Calculated properties

2H-WSe2
functional: Boltzmann equation in r2SCAN+D4
off-diagonal fraction κ_OD/κ_L at 300 K (BTE, r2SCAN): 0.09 %
isotropic average of the lattice thermal conductivity tensor at 300 K (Boltzmann transport, r2SCAN meta-GGA): 38.82 W/(m K)
mean phonon Γ/ω (r2SCAN+vdW, 300 K): 0.2 %
lowest directional κ_L at 300 K (r2SCAN, phonon BTE): 2.24 W/(m K)
κ_lat anisotropy (most conductive over least conductive direction) at T = 300 K in r2SCAN with a dispersion correction: 25.5
lab value: thermal conductivity 40 W/(m K) (in the basal plane, 295 K, time-domain thermoreflectance)

Au2ZnSiS3Se (space group No. 8)
functional: r2SCAN
optical absorption threshold at 10 per micron: 2.689 eV
optical reflectivity at a wavelength of 589 nm: 26.93 %
real refractive index (589 nm): 3.128
imaginary refractive index (589 nm): 0.290
real refractive index (193 nm): 2.083
imaginary refractive index (193 nm): 1.753

BaN2 (space group C2/c)
functional: r2SCAN
slope of ω(P) for the highest-energy phonon: 5.1 cm-1/GPa
γ_i of the highest-frequency mode: 0.19
lowest mode gamma of vibrations at 50 cm-1 or higher: 0.13
volumetric elastic modulus: 56 GPa

Ta2C (0001) on Rb2S (111)
functional: r2SCAN+rVV10
remark: this method failed a lab check: work of separation
work of separation W_sep: 0.35 J m⁻²

V6RuGe (space group Pm-3)
functional: r2SCAN
V_zz(V): -3.63 ×10²¹ V/m²
V quadrupolar asymmetry parameter η_Q: 0.25
absolute value of eQV_zz/h at the vanadium nucleus: 4.57 MHz
highest ν_NQR(V): 0.972 MHz
V_zz(Ru): 0.00 ×10²¹ V/m²
V_zz(Ge): 0.00 ×10²¹ V/m²

Ta2Ru3Ga (space group Cmmm)
functional: r2SCAN
ΔH_f: -0.5 eV atom⁻¹

CaPd4SnP2 (space group No. 123)
functional: r2SCAN
remark: metallic, and in good metals electrons carry most of the heat
bulk-to-shear modulus ratio: 4.33
longitudinal wave velocity: 4.61 km/s
sound velocity v_T (shear mode): 1.94 km/s
mean sound velocity v_m: 2.19 km/s
characteristic Debye temperature Θ: 250 K
minimum lattice thermal conductivity: 0.70 W/(m K)

Mg3P2 (space group No. 206), Zn_Mg center, at the chemical potential limit most favorable to the defect
functional: r2SCAN with HSE06 band edges
defect formation enthalpy with the Fermi energy at midgap: 0.24 eV

KMgUCl6 (space group No. 163)
functional: HSE06
calculated E_g (direct): 3.27 eV

Ti6GaC (space group No. 148)
functional: PBEsol
DOS within ~0.2 eV of E_F: 1.026 states/eV per atom
VRH shear modulus G: 56.82 GPa
aggregate Young's modulus Y (VRH): 148.4 GPa
elastic stiffness coefficient c11: 199.5 GPa
elastic stiffness coefficient c12: 80.21 GPa
elastic stiffness coefficient c13: 88.33 GPa

Cu2GaSe2S (space group No. 9)
functional: r2SCAN
bulk modulus K: 76 GPa

ordered Sc0.25Al0.75N (space group No. 8)
functional: r2SCAN
remark: signs depend on the cell's orientation
piezoelectric modulus e11: -0.96 C m⁻²
piezoelectric modulus e12: 0.44 C m⁻²
piezoelectric modulus e13: 0.03 C m⁻²
piezoelectric modulus e15: -1.00 C m⁻²
piezoelectric modulus e24: 0.31 C m⁻²
piezoelectric modulus e26: 0.15 C m⁻²

Sr2BiO4 (space group No. 55), (011) surface
functional: r2SCAN
surface energy per unit area: 0.6 J m⁻²

Li2BaAsP (space group No. 107)
functional: LAK
orientationally averaged effective hole mass (harmonic average): 0.498 m0

Y3Bi2Se (space group P-3m1)
functional: r2SCAN+rVV10
calculated band gap E_g: 0.0 eV

SrCa2Br6 (space group No. 12)
functional: HSE06
calculated E_g (1L): 6.38 eV

K4BeP2 (space group R-3m), Al on Be's site, in the growth that favours it most
functional: r2SCAN+rVV10 with HSE06 band edges
defect formation enthalpy with the Fermi energy at midgap: 0.86 eV

Sr3Mo2N6 (space group No. 44)
functional: r2SCAN
gravimetric heat capacity at constant volume (298 K): 0.395 J/g·K

CuAu-ordered CuInS2 (space group P-4m2)
functional: r2SCAN
remark: without LO-TO splitting
highest-frequency Γ mode without LO–TO splitting: 306 cm-1
lab value: CuInS2 (I-42d): highest zone-centre phonon 328 cm⁻¹ (infrared spectroscopy)

HfRuIrAl (space group No. 216), electron transport
functional: HSE06 + SOC
Seebeck coefficient α for a doping density of 1e+18/cm³ at 900 K: -5 uV/K
Seebeck coefficient α for a doping density of 1e+19/cm³ at 900 K: -256 uV/K
Seebeck coefficient α for a doping density of 1e+20/cm³ at 900 K: -326 uV/K
Seebeck coefficient α for a doping density of 1e+21/cm³ at 900 K: -143 uV/K

amorphous Sb32Se63S5
functional: r2SCAN+rVV10
remark: a learned potential made the glass
harmonic c_V at 500 K: 0.272 J/g·K
harmonic c_V at 600 K: 0.273 J/g·K

SrLaFeRuO6 (space group Pc), 99Ru Mössbauer spectrum
functional: r2SCAN
ruthenium isomer shift referenced to metallic ruthenium: -0.25 mm/s
quadrupolar coupling constant at the Ru nucleus: 0.81 mm/s
V_zz(Ru): 10.4 ×10²¹ V/m²
Ru quadrupolar asymmetry parameter η_Q: 0.25

CuYSn (space group No. 186)
functional: HISS
cell volume per atom: 22 Å^3/atom

Bi3IrO7 (space group Cmcm)
functional: r2SCAN
calculated band gap with SOC: 0.00 eV

TaIrSe4 (space group No. 31)
functional: HSE06
calculated E_g (1L): 0.79 eV

Mg2CdO3 (space group No. 164)
functional: r2SCAN
rms displacement of Mg along c at 298 K: 0.068 Å
u_rms,⊥c(Mg, 298 K): 0.070 Å
rms displacement of Cd along c at 298 K: 0.066 Å
u_rms,⊥c(Cd, 298 K): 0.069 Å
rms displacement of O along c at 298 K: 0.070 Å
u_rms,⊥c(O, 298 K): 0.071 Å

Ba3MgTiWO9 (space group P63mc)
functional: r2SCAN
Fröhlich α (electrons): 3.55
electron polaron stabilization energy: 217 meV
m*_pol (electron): 3.0 m0
effective longitudinal optical phonon frequency: 58 meV

Y2Rh2Al3 (space group No. 12)
functional: r2SCAN
absorptive part of the interband relative permittivity at 3 eV: 11
absorptive part of the interband relative permittivity at 5 eV: 6.6

TaMo4N5 (space group No. 38)
functional: MACE-MPA-0 (machine-learned potential)
bulk modulus K: 407 GPa

BaCu2SnSeS3 (space group P1)
functional: r2SCAN+rVV10
energy offset between the first and second valence bands: 0.06 eV

Ca2TiMoO6 (space group No. 2)
functional: r2SCAN+U shifted to the HSE06 gap
refractive index at 3° from [001] at a wavelength of 589 nm: 0.85
refractive index at 589 nm in a direction 20° from the a axis: 2.60
n (λ = 589 nm, E at 21° to b): 2.65

HfO2 (space group Pca21), La on Hf's site next to Zr on Hf's site
functional: HSE06
remark: shallow levels aren't counted
minimum stable charge: -1 e